Cu2MgSiTeSe3 (Cm), Se vacancy, site 2a at 0.89 0 0.74 | r²SCAN with HSE06 band edges (remark: further charges may be stable) | full width at half maximum of the emission band at 300 K for electron capture at charge +2: 0.23 eV
YTiO3 (Cc, No. 9) | HSE | largest absolute integrated magnetization in any Ti atomic sphere: 0.66 Bohr magnetons; vs measured: YTiO3 (Pnma): ordered moment 0.753 μB (for Ti, 2 K, neutron powder diffraction)
SrZrPd2 (P4/mmm), -1% biaxial strain in the (001) plane | GGA-PBEsol | electronic density of states near the Fermi level (within about 0.2 eV): 0.663 states/eV per atom | average band velocity magnitude at EF: 4.055 10⁵ m/s | strain energy Es: 1.980 meV atom⁻¹ | average in-plane stress (tensile positive): -1.442 GPa
Ca3Mg3In2 (P-62m) | r²SCAN | (ρλ)_max (worst transport axis): 26.7 ×10⁻¹⁶ Ω m² | transport spin polarization: 16 %
ordered GaP0.6As0.4(0 1 0) slab (Cm, No. 8), 5.9 Å thick | MACE-MPA-0 (machine-learned potential) | E_surf: 0.67 J/m^2
Ca3LaGa4 (P4/mmm, No. 123) | r²SCAN | absorptive part of the interband relative permittivity at 3 eV: 8.7 | absorptive part of the interband relative permittivity at 5 eV: 4.2
MgZr2Ru5Si2 (P4/mbm, No. 127) | r²SCAN | average interband dielectric loss factor ε″ over the 800–2500 nm band: 24
C8H10N16O5 (C2/c, No. 15) | HSE | calculated VBM–CBM gap: 3.08 eV